Values from experiment

| formula | unit cell volume [Å³], measured |
|---|---|
| NH4CuF3 (tetragonal distorted perovskite, I4/mcm, 36 atoms per cell) | 288.5 |
| MnSb (P63/mmc, Z = 2, diffraction) | 85.68 |
| KFe11O17 (KFe11O17 type, P63/mmc, 58 atoms per cell) | 721.9 |
| Mn23C6 (face-centred cubic, Fm-3m, Z = 4) | 1181 |
| WC (WC type, P-6m2, 2 atoms per cell) | 20.76 |
| KCuSe (P63/mmc, 6 atoms per cell, diffraction) | 144.4 |
| LiCrS2 (filled CdI2 type, P-3m1, Z = 1) | 62.27 |
| TaNi3 (Pmmn, 8 atoms per cell, diffraction) | 97.74 |
| FeF3 (VF3 type, R-3c, hexagonal axes, 24 atoms per cell) | 311.7 |
| Mn4Si4SnB2H2O18 (P-1, Z = 1, diffraction) | 339 |
| La2Pd3Si5 (Ibam, 40 atoms per cell, single crystal, single-crystal X-ray diffraction) | 716.7 |
| RhS2 (Pa-3, 12 atoms per cell, diffraction) | 172.8 |
| Sr2CN2Cl2 (C2/m, 14 atoms per cell, diffraction) | 293.8 |
| Sr3Fe2O7 (P4/mmm, 48 atoms per cell, diffraction) | 605 |
| BaFMgSb (LaOAgS-type (1111) tetragonal, P4/nmm, Z = 2, 293 K, powder XRD) | 205.4 |
| TlIn5S7 (P21/m, 26 atoms per cell, diffraction) | 599.4 |
| AlSb (zinc blende, F-43m, Z = 4) | 227 |
| RbGaH2 (Pnma, 16 atoms per cell, 298 K, diffraction) | 319.1 |
| KC3O4N3 (C2/m, Z = 4, 93 K, diffraction) | 539.7 |
| TlBr (cubic, Pm-3m, Z = 1) | 62.57 |
| Sn2Fe (CuAl2 type (C16), I4/mcm, Z = 4) | 225.7 |
| FeO (NaCl type, Fm-3m, 8 atoms per cell, on Fe boundary) | 80.11 |
| CaZn2Sb2 (P-3m1, Z = 1, diffraction) | 127.5 |
| Be (bcc, Im-3m, 2 atoms per cell, high-temperature allotrope) | 16.58 |